First-principles data

Within r2SCAN, tetragonal intermetallic MnFeSn₄ [I422, No. 97] is found to have an incompressibility of 68 GPa.

Within r2SCAN, tetragonal intermetallic Sr₂Pd₄Ga₃Bi [P4̄m2, No. 115] is found to have an incompressibility of 83 GPa.

CaIn(BO3)2 [R-3] was studied in r2SCAN, where its incompressibility equals 112 GPa.

Within r2SCAN, orthorhombic MgGaF₅ (magnesium gallium fluoride) [C222₁, No. 20] is found to have an incompressibility of 89 GPa.

Au3TaS4 [P-43m] was studied in PBEsol, where its incompressibility equals 42 GPa.

Within r2SCAN, SrFeGe [P4/nmm] is found to have an incompressibility of 49 GPa.

BeHgZn2S4 [R3m] was studied in PBEsol, where its incompressibility equals 75 GPa.

Within r²SCAN+rVV10, orthorhombic RbGe₃As₃ [Pnma, No. 62] is found to have an incompressibility of 24 GPa.

Ti2SnO6 [P-31m] was studied in r2SCAN, where its incompressibility equals 222 GPa.

Within rev-vdW-DF2, calcite CaCO₃ is found to have an incompressibility of 80 GPa. When it is measured, the bulk modulus is 73.5 GPa.

CaIrZn4 [Pmma] was studied in r2SCAN, where its incompressibility equals 69 GPa.

CoNi4Al5 [C2/m] was studied in PET-OMat-S (machine-learned potential), where its incompressibility equals 159 GPa.

Within r2SCAN, tetragonal BaMg₂Zr₂O₇ (barium magnesium zirconium oxide) [I4/mmm, No. 139] is found to have an incompressibility of 157 GPa.

Within SOGGA, Pb7SnTe8 [Fm-3m] is found to have an incompressibility of 47 GPa.

tetragonal intermetallic HfNbInAl [P4mm, No. 99] was studied in HSE06, where its incompressibility equals 127 GPa.

K2CeF6 [P-62m] was studied in PBEsol, where its incompressibility equals 47 GPa.

tetragonal LiGaS₂ (lithium gallium sulfide) [I4̄2d, No. 122] was studied in PBEsol, where its incompressibility equals 47 GPa.

Within r²SCAN+rVV10, trigonal intermetallic NiPtBi [P3̄m1, No. 164] is found to have an incompressibility of 68 GPa.

Na3SeH [Pm-3m] was studied in HSE06, where its incompressibility equals 29 GPa.

Within PET-MAD-S 1.6 (machine-learned potential), monoclinic ZnBe₂S₃ (zinc beryllium sulfide) [Cc, No. 9] is found to have an incompressibility of 86 GPa.

orthorhombic La₅Au₂C₂ (lanthanum gold carbide) [Pbam, No. 55] was studied in r2SCAN, where its incompressibility equals 50 GPa.

monoclinic Sr₂CdPBi [P2₁/m, No. 11] was studied in PBEsol, where its incompressibility equals 28 GPa.

orthorhombic La₃ZnSi₃ (lanthanum zinc silicide) [Imm2, No. 44] was studied in r2SCAN, where its incompressibility equals 72 GPa.

GdLuS3 [Cmcm] was studied in r2SCAN, where its incompressibility equals 83 GPa.